| crystal | space group | case | experiment | method | result |
|---|---|---|---|---|---|
| shandite-type Rh3S2Sn2(0001) slab | - | Sn termination above S and, on the other side, S termination above Rh3Sn | - | DFT-r2SCAN | average surface energy 0.62 J/m²; average tensile surface stress (τ_11 + τ_22)/2 1.3 N/m |
| wurtzite InP | P63mc | - | InP (P63mc): band gap 1.42 eV (nanostructure, 300 K, photoluminescence) | DFT-PBEsol | calculated E_g (direct) 0.636 eV |